DFT results

compound, symmetry, system, method, remark, calculated electronic band gap [eV], measured
BaCa2La, P4/mmm, -, DFT-r2SCAN, -, 0.0, -
ordered AlP0.2As0.6Sb0.2, Imm2, -, DFT-HSE06, -, 1.7, -
CaSmAl4, F-43m, -, DFT-r2SCAN, 4f levels left out, 0.0, -
AgAuSn, I4mm, -, OFR2, -, 0.0, -
Ruddlesden-Popper Ba2ZrO4, -, -, DFT-r2SCAN, -, 3.6, -
bismuthinite (Bi2S3), Pnma, +1.5% biaxial strain in the (100) plane, GW (G0W0 from r²SCAN), -, 1.9, unstrained Bi2S3 (Pnma): band gap = 1.3 eV (298 K)
(010)-oriented Sc2SbBi surface, Pbcm, 10.8 Å film, optB86b-vdW, -, 0.0, -
AlB5N3As3, Amm2, -, DFT-HSE06, -, 0.0, -
Rb2BaNpTe4, P2/m, -, DFT-HSE06, -, 1.0, -
KLi2VCl6, R-3, -, DFT-HSE06, -, 3.0, -
ordered Mo0.5W0.5Al5, P312, 1 + 1 superlattice, PBEsol+DMFT, -, 0.0, -
Mg8Be8PbSn15P32, I-4, -, an optimally tuned hybrid with spin-orbit coupling, -, 1.6, -
CaPtGa2O5, P2/m, -, DFT-r2SCAN, -, 0.0, -
RbTlAu2I4, I222, -, DFT-HSE06, -, 3.1, -
Cu2Si, Cmmm, -, DFT-r2SCAN, -, 0.0, -
ordered In0.625Al0.375P, R3m, -, HSEsol+SOC, -, 1.7, -
Cs3Cd2Cl7, I4/mmm, -, DFT-HSE06, -, 3.9, "Cs3Cd2Cl7 (Ruddlesden-Popper n=2, I4/mmm): optical gap = 4.7 eV (nanostructure, diffuse reflectance UV-vis)"
SrO, P63/mmc, -, evGW0@PBEsol, -, 4.6, "SrO (NaCl type, Fm-3m): band gap = 6.0 eV (approximate)"
CaZnF4, I41/a, -, DFT-HSE06, -, 7.8, -
Ta2MnPd9, I4/mmm, -1.2% uniaxial strain along [100], DFT-HSE06, not the ground state, 0.0, -
RbHTe, P21/m, -, DFT (LDA), -, 2.1, -
CaAg2SiSe4, I-42m, -, TASK, -, 0.8, -
MoRu3, Imm2, -, DFT-HSE06, -, 0.0, -
Ag2ZnF5, Cc, -, DFT-HSE06, -, 0.7, -
AlB2-type TiB2, P6/mmm, -, MGGAC, -, 0.0, "band gap = 0 eV (a metal, no gap)"
Hf2O3, C2/m, -0.75% uniaxial strain along [010], DFT-HSE06, -, 0.0, -
Cs3Mg2SnCl9, P-3m1, -, r²SCAN+rVV10, -, 3.5, -
Hf2TiSiO8, I-4m2, -, WC, -, 3.7, -
C4H14CdCl2N2O5S, P21, -, r²SCAN+rVV10, -, 5.0, -
ordered Hg0.5Zn0.5Br2, I41/a, -, r²SCAN+rVV10, -, 2.3, -
Mg3MnTa2N6, C2/m, -, DFT-r2SCAN, -, 0.0, -
1T-TaS2, P-3m1, "+2% uniaxial strain along [11-20], other dimensions held", HSE06+D3(BJ), -, 0.0, -